DFT results

DFT (PBEsol) predicts that Fe3AlN4 (space group R3m) has an a-axis length of 3.009 Å, a unit-cell edge length c of 29.17 Å, a ρ of 5.457 g/cc, a mean nearest-neighbour distance of 1.811 Å, a shortest Al–neighbor distance in the first coordination shell of 1.828 Å and a longest Al bond length in the first coordination shell of 1.940 Å.
DFT (r2SCAN) gives Sc₂Ir₅P₂ (space group P4/mmm) a resistivity at room temperature with current parallel to a of 21 μΩ·cm and a ρ (I ∥ c) at room temperature of 32 μΩ·cm.
DFT (PBEsol) gives olivine Co₂SiO₄ an a-axis length of 9.942 Å, a unit-cell edge length b of 5.821 Å and a unit-cell edge length c of 4.828 Å. In the lab, Co2SiO4 (Pnma) shows a = 10.302, b = 6.003, c = 4.782 Å (diffraction, on the paper's own axes).
PET-MAD-S 1.6 (machine-learned potential) gives SrCaGa (space group P4/nmm) a lowest Γ-point phonon frequency excluding acoustic modes (imaginary reported as negative) of 71.39 cm⁻¹.
DFT (r2SCAN) gives Pd₃GeO₈ (space group R3̄m) a net magnetic moment μ of 0.00 μB/atom.
DFT (r2SCAN) gives Fe₅B₂P (space group I4/mcm) a percent change in lattice parameter a per 1% change in volume of 0.31 and a percentage change in lattice constant c for a volume change of 1% of 0.38.
DFT (r2SCAN) gives HfNb₂Mn (space group Immm) a N(EF) of 0.71 per eV per atom.
DFT (r2SCAN) predicts that Tl₂ZrCl₄IBr (space group Cm) (+4.5% (001) biaxial strain) has a longest Cl bond length in the first coordination shell of 2.472 Å and a lattice strain perpendicular to the (001) planes of -4.116 %.
PET-OMat-S (machine-learned potential) gives AgInS₂ (space group Pmn2₁) a ΔHf of -0.38 eV per atom.
r2SCAN with HSE06 band edges predicts that B on Sn's site in half-Heusler TaCoSn (space group F-43m) (in the growth that favours it most) (remark: further charges may be stable) has a defect formation energy of the -1 charge state for EF at the valence band edge of 4.29 eV.
rev-vdW-DF2 predicts that Nb8Te3 (space group R-3m) has a volume of 19.8 Å³ per atom.
HSE06 with spin–orbit coupling predicts that Ga₀.₅Al₀.₅As/Ga₀.₁₂₅Al₀.₈₇₅As on GaAs(001) has an Ec(Al₀.₈₇₅Ga₀.₁₂₅As) - Ec(Al₀.₅Ga₀.₅As) of -0.211 eV, an Ev(Al₀.₅Ga₀.₅As) - Ev(Al₀.₈₇₅Ga₀.₁₂₅As) of 0.220 eV, a computed Eg(Al₀.₅Ga₀.₅As) of 1.956 eV and a computed Eg(Al₀.₈₇₅Ga₀.₁₂₅As) of 1.965 eV.
r2SCAN with spin–orbit coupling gives electrons in the conduction band of LiTiO(PO₄) (space group Pnma) (remark: The electrons are so heavy that they may hop rather than move in bands, which the calculation assumes) a maximum S²σ/τ at room temperature of 8.1 ×10¹⁰ W/(m K² s), a maximum S²σ/τ at 600 K of 9.7 ×10¹⁰ W/(m K² s) and a maximum S²σ/τ at 900 K of 10 ×10¹⁰ W/(m K² s).
MS1 gives a freestanding sheet of Ge₂Sb₄STe₇ (space group Pm) (1 ML) (remark: doubtful) a surface electron affinity (EA) of 4.95 eV.
DFT (r2SCAN) predicts that K2Ag(CO3)2 (space group C2/m) has a net magnetic moment μ of 0.00 μB/atom.
r2SCAN+rVV10 predicts that Rb₃PaGe₂Se₆ (space group C2/m) has a ΔHf of -1.12 eV per atom.
r2SCAN+rVV10 predicts that Ni₂PtS₆ (space group C2/m) (at a temperature of 300 K) has a wavenumber below which modes carry 50% of the heat in a polycrystal with 100 nm grains of 102 cm⁻¹ and a wavenumber below which modes carry 90% of the heat in a polycrystal with 100 nm grains of 182 cm⁻¹.
DFT (r2SCAN) predicts that Sr₂Ni₃RhSb₄ (space group P4̄m2) has a volume of 21.0 Å³ per atom.
r2SCAN+rVV10 gives SrZrAs2 (space group R-3m) a volume of 24.7 Å³ per atom.
DFT (r2SCAN) predicts that Hf₁₀Si₇ (space group P3̄1m) has a ⟨q_Bader⟩(Hf) of 1.25 e and a ⟨q_Bader⟩(Si) of -1.78 e.
hybrid DFT (HSE06) predicts that Na(NH₃)₂Br (space group C2/c) has a computed smallest direct gap of 5.42 eV and a computed band gap including spin-orbit coupling of 5.27 eV.
DFT (r2SCAN) predicts that Pt4Zn3Al (space group I4/mmm) has a 11 component of the elastic stiffness tensor in Voigt notation of 292 GPa, a 12 component of the elastic stiffness tensor in Voigt notation of 164 GPa, a 13 component of the elastic stiffness tensor in Voigt notation of 157 GPa, a 33 component of the elastic stiffness tensor in Voigt notation of 264 GPa, a 44 component of the elastic stiffness tensor in Voigt notation of 84.4 GPa and a 66 component of the elastic stiffness tensor in Voigt notation of 126 GPa.
r2SCAN+rVV10 predicts that Ag₂HgGeTe₄ (space group I4̄) (at a temperature of 300 K) has a median heat-carrier MFP of 5.5 nm, a median vg of heat-carrying phonons of 1.3 km/s and a median phonon lifetime (heat-carrying modes) of 3.4 ps.
r2SCAN+U gives 2H-BaMnO3 (space group P63/mmc) a distance to the convex hull of 0.0 meV atom⁻¹ and a ρ of 5.83 g/cc. Measurements on BaMnO3 (β, hexagonal, P63/mmc) find a density of 6.11 g/cm³ (X-ray density).